Simulation summary

We ran PBE on the (11-20) surface of B2NP in P3m1 (5.8 Å film) (remark: doubtful: it includes the strain energy of another functional's geometry) and found that its γ_surf is -0.52 J/m2. When PtS in P42/mmc is calculated with r2SCAN, the net spin moment is 0.00 Bohr magnetons per atom. We ran LAK on hexagonal GeSb2Te4 in R-3m (+5.4% shear strain between [11-20] and [1-100]) and found that its calculated E_gap is 0.00 eV. We ran r²SCAN with spin-orbit coupling, by independent particles and with the shift to HSE06's gap on Ca4AsCl5 in P-3m1 (gap: HSE06, wavelength: 589, thickness: 500) and found that its polarization-dependent absorption edge shift including spin-orbit effects is 0.02 eV, its absorption coefficient at 589 nm with SOC is 0.00 per μm, its upper limit of solar power conversion efficiency (PCE) for a 500 nm film with SOC included is 4.1 %, its IPA optical dielectric constant including spin-orbit interaction is 3.54 and its Abbe number with SOC is 11.3. We ran r2SCAN on tin substituting for aluminum (Sn(Al)) in a sheet of AlS (sublattice concentration 1/18) (remark: doubtful) and found that its net magnetic moment of the simulation cell (spin only) is 0.500 μ_B and its highest spin magnetic moment among all atomic sites is 0.030 μ_B. We ran r2SCAN on LuMnCo₄ in P6/mmm and found that its atomic volume is 13.9 A^3/atom. When NbAl₂ in P6/mmm is calculated with r2SCAN, the atomic volume is 16.2 A^3/atom. When TiMoOBr₇ in Fmm2 is calculated with PBE, the density ρ is 2.36 g cm⁻³, the energy relative to competing phases is 46 meV per atom and the E_coh is 3.49 eV atom⁻¹. We ran PBEsol on Ti₃ZrN₄ in P6̄m2 and found that its density of states N(E) averaged over approximately EF ± 0.2 eV is 0.325 states/eV per atom. When (C3N3Cl3)(CCl4) in R3m is calculated with r²SCAN+D4, the atomic volume is 21.9 A^3/atom. We ran r²SCAN+rVV10 on LiMnVO₄ in Cmcm and found that its calculated direct band gap is 1.81 eV. When Cu₄TiTe₄ in P4̄3m is calculated with r2SCAN, the r2SCAN electronic dielectric constant is 11.53. We ran r2SCAN on BiP in Cmc21 and found that its density ρ is 7.20 g cm⁻³, its energy relative to competing phases is 118 meV per atom and its E_coh is 2.72 eV atom⁻¹. We ran r2SCAN on Ba2N in R-3m and found that its calculated E_gap is 0.00 eV. When it is measured, the band gap is 0 eV (metallic, no gap). When TlVCl₃ in Pnma is calculated with r²SCAN+rVV10, the maximum local moment m_max is 2.35 μ_B, the μ0M is 0.00 T and the energy advantage of parallel spin alignment over the best alternative arrangement is -155 meV per magnetic atom. We ran PBEsol on TiHfC₂ in P4/mmm and found that its Debye temperature from elastic constants is 659.0 K.